DFT results

Compound & Symmetry & System & Theory & Remark & Result & observed \\
\hline
rutile SnO$_{2}$ & P4$_{2}$/mnm, #136 & Cl atom occupying an O lattice site, in the growth that favours it most & r2SCAN with HSE06 band edges & further charges may be stable & formation energy with Fermi level in mid gap 1.43 eV & - \\
Al1 Hf1 Sc1 & P6$_{3}$/mmc, #194 & - & HSE & - & density of states within about 0.2 eV of the Fermi level 1.108 states/eV per atom & - \\
Ca2 S5 Sn2 & Cmc2$_{1}$, #36 & - & r2SCAN+rVV10 & - & mean Bader basin volume (Ca) 14.0 Å³; mean Bader basin volume (Sn) 22.2 Å³; mean Bader basin volume (S) 30.8 Å³ & - \\
Pd12Au3In & P4/mmm & - & r²SCAN & - & volume 15.6 Å³ per atom & - \\
Li1 N3 & C2/m, #12 & - & r2SCAN+rVV10 & - & density 1.95 g/cm³; energy above competing phases 51 meV/atom; cohesive energy 4.22 eV/atom & density = 1.83 g/cm³ (monoclinic) \\
MgZnO2 & Pmc21 & - & r²SCAN & - & formation energy -2.25 eV per atom & - \\
Ge1 N1 Ti2 (10$\bar{1}$1) surface & P6$_{3}$/mmc, #194 & terminated by a half layer of N over Ge & r²SCAN & - & outer atoms move out from slab middle (N) -0.20 Å & - \\
BiScS2 & R-3m & - & HSE & - & computed band gap with spin-orbit coupling 0.00 eV & - \\
N1 O1 Sb1 & I2$_{1}$2$_{1}$2$_{1}$, #24 & -1.5% uniaxial strain along [001] & r2SCANh & - & computed smallest direct gap 2.778 eV & - \\
O7 Sc1 Si2 Y1 & C2, #5 & - & r²SCAN & - & largest shear thickness coupling k2 9.2 %; largest clamped film e31f 0.79 C/m²; largest harvesting figure 6.6 GPa & - \\
Ga2 Ru1 & Fddd, #70 & - & HSE03 & - & computed smallest direct gap 1.353 eV & - \\
B2 Cr1 Nb2 & P4/mbm, #127 & neutral B vacancy, B-rich & r²SCAN & - & unrelaxed formation energy 3.36 eV; change of net moment 1.9 μB & - \\
Mg1 Sc4 & I4/m, #87 & - & r²SCAN & - & unscreened plasma energy of free electrons 2.65 eV; least unscreened plasma energy over polarisations 2.52 eV; lowest plasmon 12.30 eV; plasmonic quality −ε1/ε2 at 633 nm 0.36; sunlight absorbed by an opaque piece 43 %; daylight through a 10 nm film 37 % & - \\
Ac1 Br2 F1 & R3m, #160 & - & r2SCAN+rVV10 & - & electron density of states mass 0.80 m_e; effective density of conduction states at 300 K 1.8e+19 per cm³; distance to the next conduction band 1.52 eV; hole mass 1.1 m_e; hole density of states mass 1.4 m_e; effective density of valence states at 300 K 4.1e+19 per cm³ & - \\
Al1 Ni5 Zn2 & I4/mmm, #139 & - & r²SCAN & - & width of hyperbolic range 0.00 eV; mean interband ε2 from 800 to 2500 nm 47 & - \\
Hf1 Ni4 Sc1 & F$\bar{4}$3m, #216 & - & r²SCAN & - & bulk modulus 176 GPa & - \\
C18H12 & C2/c & at 2 GPa & HSE06+D3 & - & computed smallest direct gap 3.095 eV; hole mass (harmonic mean over directions) 1.550 m_e & C18H12 (C2/c) at ambient pressure: optical gap = 3.3 eV (20 K, transmission EELS) \\
Hf1 Nb2 Te2 & I4/mmm, #139 & - & r2SCAN+rVV10 & - & computed layer band gap 0.00 eV & - \\
R-3m PdCoO2(01-15) on Pa-3 MgTe2(100) & - & - & r2SCAN+rVV10 with HSE06 band edges & this method failed a lab check: a barrier's change between two metals on one substrate & electron barrier 1.23 eV; hole barrier 0.514 eV & - \\
WMoSe4 & Cmm2 & electrons & HSE06 with spin–orbit coupling & - & Seebeck coefficient at 600 K (doping 1e+18 per cm³) -661 μV/K; Seebeck coefficient at 600 K (doping 1e+19 per cm³) -463 μV/K; Seebeck coefficient at 600 K (doping 1e+20 per cm³) -275 μV/K; Seebeck coefficient at 600 K (doping 1e+21 per cm³) -126 μV/K & - \\
Ag1 In2 La1 (010) surface & Cmcm, #63 & terminated by Ag over 2 In & r²SCAN & - & tensile surface stress averaged over directions 0.7 N/m & - \\
C$_{7}$H$_{10}$O$_{6}$ & P2$_{1}$, #4 & - & r2SCAN+rVV10 & - & energy above hull 199 meV/atom; cohesive energy 4.69 eV/atom; density 1.68 g/cm³ & - \\
trirutile FeTa$_{2}$O$_{6}$ & - & - & r2SCAN+U & - & highest phonon frequency 890 cm-1; mean phonon frequency 359 cm-1; Debye temperature of the mean phonon frequency 688 K; widest phonon gap 0 cm-1; zero point energy 66.7 meV/atom; isochoric specific heat at 298 K 0.334 J/(g K) & - \\
Ba1 Co1 O2 & I$\bar{4}$2d, #122 & - & r²SCAN & - & bulk modulus 97 GPa & - \\